First-principles data

Task: estimate the r²SCAN+rVV10 with HSE06 band edges result for Zn on In's site in ZnInGeAs3 (Cm).
Answer: (0/1-) thermodynamic transition level above the valence band edge 0.05 eV and (0/1-) thermodynamic transition level below the conduction band edge 0.26 eV

Task: estimate the HSE06 result for Gd3O(CO3)3(OH) (P31c).
Answer: calculated VBM–CBM gap 6.04 eV

Q: What does HSE06 give for orthorhombic Rb2BeF4(100) (Pnma, #62) (outermost layer Rb, subsurface F, from the bulk band edges)?
A: The surface ionization energy is 7.88 eV.

Task: estimate the r2SCAN result for CsCl-type PdIn.
Answer: C11 156 GPa, C12 123 GPa and C44 57.7 GPa

Q: What does HSEsol give for Tl2CdGeTe4 (I-42m)?
A: The V/N is 30.9 Å^3/atom.
When Tl2CdGeTe4 (I-42m) is measured, the volume is 31.08 Å³/atom (175 K, diffraction).

Task: estimate the r2SCAN result for tetragonal LaRh2B2C (I4/mmm, #139).
Answer: optical absorption per unit volume of a small spherical particle in water between 400 and 700 nm 15 μm²/μm³ and optical absorption per unit volume of a small spherical particle in water between 700 and 1350 nm 7.1 μm²/μm³

Task: estimate the r²SCAN+rVV10 result for orthorhombic ZrMo2O8 (Pmn21, #31).
Answer: V/N 17.9 Å^3/atom
In the lab, ZrMo2O8 (Pmn21) shows a volume of 17.87 Å³/atom (diffraction).

Q: What does r²SCAN+rVV10 give for rhombohedral PbBi2Se2S2 (R-3m, #166)?
A: The basal-plane hole effective mass is 0.29 m₀ and the hole mass parallel to the c-axis is 0.50 m₀.

Q: What does r²SCAN+rVV10 give for PtAl(110) grown on IrSb3(110)?
A: The shortest interfacial contact distance is 2.42 Å.

Q: What does r²SCAN+rVV10 give for C12H19NO4 (P21)?
A: The electron band mass is 6.40 m₀.

Q: What does r2SCAN give for orthorhombic Ca6Au5Sb (Immm, #71)?
A: The optical absorption per unit volume of a small spherical particle in water between 400 and 700 nm is 30 μm²/μm³ and the optical absorption per unit volume of a small spherical particle in water between 700 and 1350 nm is 7.4 μm²/μm³.

Task: estimate the r²SCAN+rVV10 result for amorphous Hf0.6Al0.16Zr0.16Si0.08O1.92 (remark: a learned potential made the glass).
Answer: ⟨Z*⟩ of Al 3.03 e, ⟨Z*⟩ of Hf 4.93 e, ⟨Z*⟩ of O -2.36 e, ⟨Z*⟩ of Si 3.51 e and ⟨Z*⟩ of Zr 4.98 e